Computed values

crystal	space group	case	method	remark	result	expt.
YTaPt6	#123	-	r²SCAN	-	ħω_p 1.92 eV; RMS Fermi velocity 4.35 ×10⁵ m/s; ρλ 70.7 ×10⁻¹⁶ Ω m²; smallest intraband plasma frequency 1.89 eV; ωp,max 1.93 eV; ρλ product along the best axis 68.4 ×10⁻¹⁶ Ω m²	-
AgCd2InS4	#121	-	GGA-PBEsol	-	V/N 24.3 Å^3/atom	-
ordered CaIn4.5Ga0.5	#123	-	r²SCAN	-	⟨V_Bader⟩(Ca) 14.7 Å3; ⟨V_Bader⟩(In) 28.1 Å3; ⟨V_Bader⟩(Ga) 22.3 Å3	-
V6WRu	#38	-	r²SCAN	-	relative change in magnetic moment per unit volumetric strain, (dM/M)/(dV/V) 23.0; bulk modulus B 224 GPa	-
glassy Ge27Si5Se47Te21	-	-	r2SCAN+rVV10	a learned potential made the glass	harmonic specific heat at 100 K 0.201 J g⁻¹ K⁻¹; harmonic specific heat at 150 K 0.239 J g⁻¹ K⁻¹; harmonic specific heat at 200 K 0.259 J g⁻¹ K⁻¹; harmonic specific heat at 250 K 0.270 J g⁻¹ K⁻¹; harmonic specific heat at room temperature 0.276 J g⁻¹ K⁻¹; harmonic specific heat at 400 K 0.284 J g⁻¹ K⁻¹	-
ZrCu2	#139	-	r²SCAN	-	unsigned quadrupole coupling constant (QCC) of Cu 18.2 MHz; highest NQR transition frequency for Cu 9.08 MHz	-
C4H4O2	P21	-	r2SCAN+D3(BJ)	-	V/N 9.8 Å^3/atom	volume = 10.37 Å³/atom (118 K, diffraction)
Ti2RuIr2SiO12	#65	-	r2SCAN+U	-	largest atomic magnetic moment 0.72 Bohr magnetons; saturation magnetisation μ_0M_s 0.00 T; abs((N_↑ − N_↓)/(N_↑ + N_↓)) at EF 0.00 %; FM stabilisation energy against the most favourable competing order -34 meV per magnetic atom	-
P41212 SiO2(100) on Fd-3m Ge(110)	-	-	r2SCAN+rVV10	-	minimum interfacial distance 1.81 Å	-
Ca2(O2)F2	Cmce	-	HSE	-	calculated lowest direct bandgap 5.72 eV	-
HfNbSn	#139	-	r²SCAN	-	single-crystal elastic constant C11 152 GPa; single-crystal elastic constant C12 138 GPa; single-crystal elastic constant C13 98.4 GPa; single-crystal elastic constant C33 255 GPa; single-crystal elastic constant C44 40.4 GPa; single-crystal elastic constant C66 131 GPa	-
Ag2BeSiTe4	#82	temperature: 300	Boltzmann equation in PBEsol	-	directionally averaged lattice thermal conductivity κl at room temperature from the phonon BTE with PBEsol force constants 2.18 W m-1 K-1; lowest directional κL at room temperature from the PBEsol phonon Boltzmann transport equation 1.91 W m-1 K-1; ratio of κph in the most conductive direction to that in the least conductive (300 K, Boltzmann equation, PBEsol) 1.21; average phonon linewidth-to-frequency ratio at room temperature from the Boltzmann transport equation with PBEsol 2.01 %; coherence fraction κC/κL at room temperature (PBEsol, BTE) 3.35 %	-
rock-salt GaN	Fm-3m	+4.5% biaxial strain in the (110) plane	r²SCAN	without LO-TO splitting	top zone-centre optical mode 207 cm-1	unstrained GaN (F-43m): highest zone-centre phonon = 552 cm⁻¹
ordered Mg0.5Cd0.5S	#115	-	r²SCAN	-	single-axis rms displacement u_rms (Mg, 298 K) 0.119 Å; single-axis rms displacement u_rms (Cd, 298 K) 0.128 Å; single-axis rms displacement u_rms (S, 298 K) 0.113 Å	-
GaGeS	#166	-	r2SCAN+rVV10	-	single-axis rms displacement u_rms (Ga, 298 K) 0.105 Å; single-axis rms displacement u_rms (Ge, 298 K) 0.108 Å; single-axis rms displacement u_rms (S, 298 K) 0.105 Å	-
Cu2HfTe2Se	C2/m	Cu vacancy, site 4i at 0.29 0 0.58	DD-RSH-CAM	-	(−/0) thermodynamic transition level above the valence band edge 0.02 eV; (−/0) thermodynamic transition level below the conduction band edge 0.97 eV	-
Ca2UMoO6	#146	-	r2SCAN+U	-	minimum Mo–O interatomic distance 2.13 Å; minimum U–O interatomic distance 2.15 Å; minimum Ca–O interatomic distance 2.32 Å	-
LaAlNpO6	#163	-	r²SCAN	-	effective mass of conduction electrons within the a–b plane 9.0 m_0; electron mass parallel to the c-axis 33 m_0	-
LaB2C2	#127	wavelength: 633, thickness: 10	GGA-PBEsol	-	polarised reflectance contrast ΔR at 633 nm 2 points; volume-normalized absorption cross-section of a small spherical particle in water, averaged over λ = 400–700 nm 14.4 μm² per μm³; volume-normalized absorption cross-section of a small spherical particle in water, averaged over λ = 700–1350 nm 17.8 μm² per μm³; mean interband contribution to Im ε between 800 and 2500 nm 3.8	-
film of Cmcm nickel monoboride (110) on Pnma yttrium scandate (001)	-	-	r2SCAN+rVV10 with HSE06 band edges	this method failed a lab check: a barrier's change between two metals on one substrate	Schottky barrier height for electrons 4.28 eV; Schottky barrier height for holes 2.02 eV	-
ordered Hf0.75Ti0.25O2	#121	Hf_i center	HSE	-	(3+/4+) thermodynamic transition level above the valence band edge 3.64 eV; (3+/4+) thermodynamic transition level below the conduction band edge 1.52 eV	-
LiCa2CeTe4	#10	-	r2SCAN+rVV10 shifted to the HSE06 gap	-	calculated absorption onset relative to the band gap 1.02 eV; lowest photon energy with direct absorption coefficient α_dir ≥ 10 μm⁻¹ 3.17 eV; direct absorption coefficient at 589 nm 0.20 per μm; ideal solar cell efficiency η (thickness L = 0.5 μm, direct absorption) 9.1 %	-
Ti3GaN	P4/mbm	-	r²SCAN	-	450 nm reflectance 48 %; 550 nm reflectance 51 %; 633 nm reflectance 54 %; 650 nm reflectance 54 %	-
Ga2AlB2N5	#44	-	HSE	-	calculated smallest valence-to-conduction band gap at the same k-point 4.210 eV; median energy of optical excitations 10.62 eV	-